| compound | symmetry | system | theory | remark | result | expt. |
|---|---|---|---|---|---|---|
| RbLiSe | P4/nmm | - | rev-vdW-DF2 | - | frequency of the lowest Γ-point optical mode (negative values denote imaginary frequencies) 66.81 cm⁻¹ | - |
| BAsO4 | F-43m | - | PBEsol | - | frequency of the lowest Γ-point optical mode (negative values denote imaginary frequencies) -209.5 cm⁻¹; ε∞ (isotropic average) 2.557; zero-frequency electronic refractive index (directional average) 1.599; optical birefringence (extraordinary minus ordinary) 0.000 | BAsO4 (tetragonal, I-4): refractive index = 1.68 (at 589 nm) |
| MgTa2O6 | P42/mnm | +3% biaxial strain in the (001) plane, other dimensions held | PBEsol | - | frequency of the lowest Γ-point optical mode (negative values denote imaginary frequencies) -27.50 cm⁻¹; ε∞ (isotropic average) 5.111; zero-frequency electronic refractive index (directional average) 2.261; optical birefringence (extraordinary minus ordinary) 0.085 | unstrained MgTa2O6 (P42/mnm): refractive index = 2.07 (in the basal plane, direct focusing in a polarizing microscope) |
| Y2CN2O2 | P-3m1 | +3% biaxial strain in the (0001) plane | r²SCAN | - | frequency of the lowest Γ-point optical mode (negative values denote imaginary frequencies) 121.5 cm⁻¹; mean phonon thermal conductivity κph at a temperature of 300 K 5.795 W/mK; κ_lat ⊥ c at 300 K 6.443 W/mK; c-axis lattice thermal conductivity at 300 K 4.498 W/mK; mean phonon thermal conductivity κph at 300 K, excluding phonon-isotope scattering 5.795 W/mK | - |
| Y3Au2Ga | P4/mmm | +1.5% uniaxial strain along [100], other dimensions held | HSE06 | - | frequency of the lowest Γ-point optical mode (negative values denote imaginary frequencies) 45.57 cm⁻¹ | - |
| In2Ga2As3Sb | P3m1 | at 2 GPa | r²SCAN | - | frequency of the lowest Γ-point optical mode (negative values denote imaginary frequencies) 27.85 cm⁻¹ | - |
| HfPdCuGe2 | I-4m2 | - | SevenNet-l3i5 (machine-learned potential) | - | frequency of the lowest Γ-point optical mode (negative values denote imaginary frequencies) 63.43 cm⁻¹ | - |
| HfTaV | Imma | - | PET-MAD-S 1.6 (machine-learned potential) | - | frequency of the lowest Γ-point optical mode (negative values denote imaginary frequencies) 87.98 cm⁻¹ | - |
| YAgSe2 | P-3m1 | - | r²SCAN | - | frequency of the lowest Γ-point optical mode (negative values denote imaginary frequencies) 39.76 cm⁻¹; ε∞ (isotropic average) 8.451; zero-frequency electronic refractive index (directional average) 2.907 | - |
| Ta2NbC3 | Immm | - | PBEsol | - | frequency of the lowest Γ-point optical mode (negative values denote imaginary frequencies) 126.0 cm⁻¹; electron-phonon coupling constant λ 0.711; electron mean free path at 300 K 4.855 nm | - |
| CuAgZnSiSTe3 | P1 | - | MACE-MPA-0 (machine-learned potential) | - | frequency of the lowest Γ-point optical mode (negative values denote imaginary frequencies) 44.88 cm⁻¹ | - |
| Ti3MoCu2 | P-3m1 | - | PET-OMat-S (machine-learned potential) | - | frequency of the lowest Γ-point optical mode (negative values denote imaginary frequencies) 93.83 cm⁻¹ | - |
| CsPb2F5 | I4/mmm | -1.6% uniaxial strain along [100] | r²SCAN | - | frequency of the lowest Γ-point optical mode (negative values denote imaginary frequencies) 52.74 cm⁻¹; ε∞ (isotropic average) 3.133; zero-frequency electronic refractive index (directional average) 1.770 | - |
| Al4NSb3 | I-42m | - | MACE-MPA-0 (machine-learned potential) | - | frequency of the lowest Γ-point optical mode (negative values denote imaginary frequencies) 64.10 cm⁻¹ | - |
| SrPdAu4 | F-43m | - | PBEsol | - | frequency of the lowest Γ-point optical mode (negative values denote imaginary frequencies) 35.87 cm⁻¹ | - |
| Cs3O4F | I4/mmm | - | HSEsol | - | frequency of the lowest Γ-point optical mode (negative values denote imaginary frequencies) 26.98 cm⁻¹ | - |
| RbBiIn2I6 | R3 | - | HSE06 | - | frequency of the lowest Γ-point optical mode (negative values denote imaginary frequencies) 22.68 cm⁻¹ | - |
| LuScB2O6 | R-3 | -0.5% uniaxial strain along [0001] | PET-OMat-S (machine-learned potential) | - | frequency of the lowest Γ-point optical mode (negative values denote imaginary frequencies) 137.0 cm⁻¹ | - |
| Rb2AgTlI4 | P2/m | on the lattice of Rb2KTlI4 | LDA | - | frequency of the lowest Γ-point optical mode (negative values denote imaginary frequencies) -44.85 cm⁻¹ | - |
| Sc4Zn3CdSn4 | Imm2 | - | r²SCAN | - | frequency of the lowest Γ-point optical mode (negative values denote imaginary frequencies) -42.68 cm⁻¹ | - |
| SbAlO2S | P4mm | - | r²SCAN | - | frequency of the lowest Γ-point optical mode (negative values denote imaginary frequencies) -56.85 cm⁻¹ | - |
| La2Cr2O3S2 | I4/mmm | - | r²SCAN | not the ground state | frequency of the lowest Γ-point optical mode (negative values denote imaginary frequencies) 66.10 cm⁻¹ | - |
| Mg2TiGeO6 | C2/m | - | SevenNet-l3i5 (machine-learned potential) | - | frequency of the lowest Γ-point optical mode (negative values denote imaginary frequencies) -197.1 cm⁻¹ | - |
| ordered EuCuSi0.5Ge0.5 | P-6m2 | on the lattice of Ca2Cu2SiGe | PBEsol | - | frequency of the lowest Γ-point optical mode (negative values denote imaginary frequencies) 74.62 cm⁻¹ | - |